DFT results

We ran HLE17 on YCrF6 (R-3) (-1.5% biaxial strain in the (0001) plane) and found that its largest on-site spin moment is 2.934 Bohr magnetons.
When La2FeAlO6 (I4/m) (+1.5% biaxial strain in the (001) plane) is calculated with HSE06 (remark: not the ground state; doubtful: two programs disagree under PBEsol), the largest on-site spin moment is 4.137 Bohr magnetons and the strain energy is 4.973 meV atom⁻¹.
We ran r2SCAN+D3(BJ)-ATM on rhombohedral Al16IrCu15O32 (R-3m, no. 166) and found that its largest on-site spin moment is 0.926 Bohr magnetons.
We ran WC on alpha-nickel(II) molybdate and found that its largest on-site spin moment is 1.515 Bohr magnetons. Measurements on NiMoO4 (C2/m) find an ordered moment of 1.45 μB (for Ni, 1.5 K, neutron powder diffraction).
When Y2Mn2Ga2C (C2/m) is calculated with BEEF-vdW (remark: doubtful: the result may owe much to the strain of another method's geometry), the largest on-site spin moment is 2.231 Bohr magnetons.
We ran HSE06 on tetragonal CuNpPO (P4/nmm, no. 129) (under uniaxial strain of +1.6% in the [001] direction) and found that its largest on-site spin moment is 3.073 Bohr magnetons.
We ran BEEF-vdW on Li3CuCl6 (R3) and found that its largest on-site spin moment is 0.704 Bohr magnetons.
We ran r2SCAN-L on orthorhombic copper(II) metasilicate (Pmma, no. 51) (remark: not the ground state) and found that its largest on-site spin moment is 0.668 Bohr magnetons.
We ran HSE06 on monoclinic VBa2Se3S (P2_1, no. 4) and found that its largest on-site spin moment is 1.068 Bohr magnetons.
When rhombohedral erbium oxide fluoride is calculated with DD-r2SCANH, the largest on-site spin moment is 2.979 Bohr magnetons.
When orthorhombic MnBAsO (Pmc2_1, no. 26) is calculated with LDA, the largest on-site spin moment is 3.843 Bohr magnetons.
We ran PBEsol on monoclinic CrTi2Zr2N5 (Cm, no. 8) (magnetic configuration: parallel) and found that its largest on-site spin moment is 1.838 Bohr magnetons, its N(E) within ~0.4 eV of EF is 0.371 states/eV per atom and its electron spin polarization in an energy window around EF is -5.75 %.
When tetragonal dirubidium chromium tetrachloride (I4/mmm, no. 139) is calculated with HSE06, the largest on-site spin moment is 3.631 Bohr magnetons. When it is measured, the ordered moment is 3.8 μB (K2NiF4 type, for Cr, 4.3 K, neutron scattering).
When the (001) surface of Na3HoCl6 (P21/c) (10.1 Å film) is calculated with PBEsol (remark: doubtful: the cells may be in different spin or electronic states, so their differences needn't come from the stated change), the largest on-site spin moment is 3.845 Bohr magnetons.
When orthorhombic CrCuSr2O3S (Pmmn, no. 59) (spin spiral with a rotation angle of 90°) is calculated with HSE06, the largest on-site spin moment is 2.767 Bohr magnetons.
When monoclinic Bi12As4SbS23 (Cm, no. 8) is calculated with r2SCAN, the largest on-site spin moment is 0.243 Bohr magnetons.
We ran r2SCAN+rVV10 on a 2D form of manganese disulphide and found that its largest on-site spin moment is 3.103 Bohr magnetons.
When the (10-10) surface plane of trigonal CrLiSe2 (P-3m1, no. 164) (t_film = 9.5 Å) is calculated with r2SCAN, the largest on-site spin moment is 3.085 Bohr magnetons.
We ran LDA on triclinic C7H7Cl2CuN7 (P-1, no. 2) (at p = 1.5 GPa) and found that its largest on-site spin moment is 0.484 Bohr magnetons.
When cubic MoKCs2Br6 (Fm-3m, no. 225) is calculated with HSE06, the largest on-site spin moment is 2.427 Bohr magnetons.
We ran r2SCAN on monoclinic MnSr2O3 (C2/c, no. 15) (remark: not the ground state) and found that its largest on-site spin moment is 4.275 Bohr magnetons.
When the (1 1 0) surface plane of tetragonal Pt3Fe2Mo (P4/mmm, no. 123) (t_film = 3.8 Å) is calculated with PBEsol+SOC, the largest on-site spin moment is 3.000 Bohr magnetons and the largest single-atom μ_orb (magnitude) is 0.105 Bohr magnetons.
When rhombohedral NiBa3O4 (R-3c, no. 167) is calculated with GAM, the largest on-site spin moment is 1.268 Bohr magnetons.
We ran r2SCAN+SOC on fluorite-type chromium(IV) oxide (Fm-3m, no. 225) and found that its largest on-site spin moment is 2.290 Bohr magnetons and its largest single-atom μ_orb (magnitude) is 0.023 Bohr magnetons.